Experimental results

## BaGe2 (cubic SrSi2 type, P4332, 12 atoms per cell)
Lab-measured results
conventional cell volume: 325.7 Å³

## BaLa2ZnS5 (I4/mcm, Z = 4, diffraction)
Lab-measured results
conventional cell volume: 871.1 Å³

## Zn2H6C6N9Cl (Pnma, 96 atoms per cell, 293 K, diffraction)
Lab-measured results
conventional cell volume: 1299 Å³

## RbAs (P212121, Z = 8, diffraction)
Lab-measured results
conventional cell volume: 548.3 Å³

## LuBO3 (calcite type, R-3c, hexagonal axes, 30 atoms per cell)
Lab-measured results
conventional cell volume: 338.9 Å³

## YRhIn5 (P4/mmm, Z = 1)
Lab-measured results
conventional cell volume: 157.4 Å³

## ZrAl3 (DO23, I4/mmm, 16 atoms per cell)
Lab-measured results
conventional cell volume: 279.9 Å³

## C9H10AgNO2 (P21, 46 atoms per cell, 292 K, diffraction)
Lab-measured results
conventional cell volume: 450.4 Å³

## Dy2TeO2 (I4/mmm, Z = 2, diffraction)
Lab-measured results
conventional cell volume: 190.9 Å³

## Cs2NaFeF6 (Fm-3m, 40 atoms per cell, diffraction)
Lab-measured results
conventional cell volume: 667.4 Å³

## DyZn5 (P6/mmm, Z = 1, diffraction)
Lab-measured results
conventional cell volume: 106.5 Å³

## Li2CoPO4F (Pnma, 72 atoms per cell, 293 K, diffraction)
Lab-measured results
conventional cell volume: 726.1 Å³

## HgC4N3H5Cl2 (P21/m, 30 atoms per cell, 294 K, diffraction)
Lab-measured results
conventional cell volume: 380.6 Å³

## RhP3 (Im-3, Z = 8)
Lab-measured results
conventional cell volume: 511.1 Å³

## MgO (face-centered cubic, Fm-3m, 8 atoms per cell, single crystal)
Lab-measured results
conventional cell volume: 74.62 Å³

## K2NbAgS4 (Fddd, Z = 8, diffraction)
Lab-measured results
conventional cell volume: 1768 Å³

## CeTl2P2S7 (P21/c, Z = 4, 175 K, diffraction)
Lab-measured results
conventional cell volume: 1203 Å³

## Ca4P7Ir8 (P21/m, 38 atoms per cell, diffraction)
Lab-measured results
conventional cell volume: 638.6 Å³

## FeCr2O4 (chromite, spinel, Fd-3m, Z = 8)
Lab-measured results
conventional cell volume: 582.2 Å³

## ScS (NaCl type, Fm-3m, 8 atoms per cell, 298 K)
Lab-measured results
conventional cell volume: 140.5 Å³

## CsEuF3 (Pm-3m, 5 atoms per cell, powder)
Lab-measured results
conventional cell volume: 109 Å³

## UGe3 (Cu3Au type, Pm-3m, Z = 1)
Lab-measured results
conventional cell volume: 73.98 Å³

## NaF (NaCl structure, Fm-3m, 8 atoms per cell, 293 K)
Lab-measured results
conventional cell volume: 99.44 Å³

## RhSb3 (CoAs3 type, Im-3, 32 atoms per cell)
Lab-measured results
conventional cell volume: 786.3 Å³

## Sr2TiO4 (I4/mmm, Z = 2, powder diffraction)
Lab-measured results
conventional cell volume: 190 Å³

## CaZn5 (CaCu5 type, P6/mmm, Z = 1)
Lab-measured results
conventional cell volume: 107.1 Å³

## GeSb2Te4 (R-3m, hexagonal axes, Z = 3, selected-area electron diffraction)
Lab-measured results
conventional cell volume: 641.3 Å³

## Bi4Br2O5 (P21, Z = 4, diffraction)
Lab-measured results
conventional cell volume: 874 Å³

## BaZnBi2 (tetragonal, SrMnBi2-type, I4/mmm, Z = 4, powder X-ray diffraction)
Lab-measured results
conventional cell volume: 518.2 Å³

## KPb (I41/acd, 64 atoms per cell, diffraction)
Lab-measured results
conventional cell volume: 2509 Å³

## CsV2F6 (RbNiCrF6 type, Fd-3m, Z = 8)
Lab-measured results
conventional cell volume: 1151 Å³

## PbO (P4/nmm, Z = 2, diffraction)
Lab-measured results
conventional cell volume: 79.37 Å³